Formula; Space group; experiment; Functional; Remark; Result
CuAl2/AlN(000-1); -; -; r2SCAN with HSE06 band edges; this method failed its lab check; "electron barrier 2.01 eV; hole barrier 3.60 eV"
TaB2; R-3m; TaB2 (AlB2-type hexagonal, P6/mmm): bulk modulus = 336.3 GPa (powder, equation of state from high-pressure X-ray diffraction); PET-OMAD-S (machine-learned potential); -; bulk modulus 240 GPa
ZrSb; P63/mmc; -; r2SCAN+rVV10; -; "colour CIELAB (L*) 72; colour CIELAB (a*) -5; colour CIELAB (b*) 1; colour CIELAB (C*) 5"
CuZnTi(PO4)3; R3c; -; r²SCAN; -; energy of formation -2.20 eV/atom